Calculated properties

## Mg2SiGeAs4 [I-4]
vdW-DF3-opt2 results
volume per atom: 24.5 Å^3/atom

## Ca2Cu2In [Cmmm]
r2SCAN meta-GGA results
volume per atom: 22.5 Å^3/atom

## Mg6NiPtPd4 [I4/mmm], -1.6% uniaxial strain along [001]
MACE-MPA-0 (machine-learned potential) results
remark: doubtful: it relaxed to a cell whose proportions differ from the given one's by over 8%
volume per atom: 15.7 Å^3/atom

## ordered HgS0.2Te0.8 [Imm2]
DFT (PBEsol) results
volume per atom: 32.5 Å^3/atom

## double perovskite Ca2NiOsO6
r2SCAN meta-GGA results
volume per atom: 11.2 Å^3/atom

## BaMg2O3 [Immm]
r2SCAN meta-GGA results
volume per atom: 13.2 Å^3/atom

## PdRuF6 [R-3], -1% biaxial strain in the (0001) plane
DFT (PBEsol) results
volume per atom: 12.7 Å^3/atom

## Mg2Cu [Fddd]
RPBE results
volume per atom: 18.9 Å^3/atom
measured: volume = 18.22 Å³/atom (diffraction)

## AuBO3 [P2_1/c], no spin
r2SCAN meta-GGA results
volume per atom: 12.7 Å^3/atom

## LiNbO3 [R3]
HSE06 hybrid DFT results
volume per atom: 10.8 Å^3/atom
measured: LiNbO3 (R3c): volume = 10.62 Å³/atom (diffraction)

## Sn6Si3Ge [R3m], +0.5% uniaxial strain along [11-20]
HSE06 hybrid DFT results
volume per atom: 29.0 Å^3/atom

## Ni2ZrSnO6 [R3], spins ferromagnetic
DFT (PBEsol) results
volume per atom: 11.0 Å^3/atom

## MgAg2SnS4 [P-42m]
PET-OMAD-S (machine-learned potential) results
volume per atom: 23.2 Å^3/atom

## NaSr2YSe4 [P2/m]
r2SCAN+rVV10 results
volume per atom: 27.5 Å^3/atom

## Tl2MgTe4 [R-3m]
optB86b-vdW results
volume per atom: 35.4 Å^3/atom

## Zr2Fe3Al [P63/mmc]
r2SCAN meta-GGA results
volume per atom: 15.3 Å^3/atom